Br's electron affinity is 3.36 eV.

What is the electron affinity of Kr? It is zero or negative, since the atom doesn't bind an extra electron.

The electron affinity of Rb is 0.49 eV.

Sr has an electron affinity of 0.052 eV.

The electron affinity of the Y atom is 0.31 eV.

The electron affinity of Zr is 0.43 eV.

For Nb, the electron affinity is 0.92 eV.

The electron affinity of Mo is 0.75 eV.

The electron affinity of the Ru atom is 1.05 eV.

In the gas phase, Rh has an electron affinity of 1.14 eV as a free atom.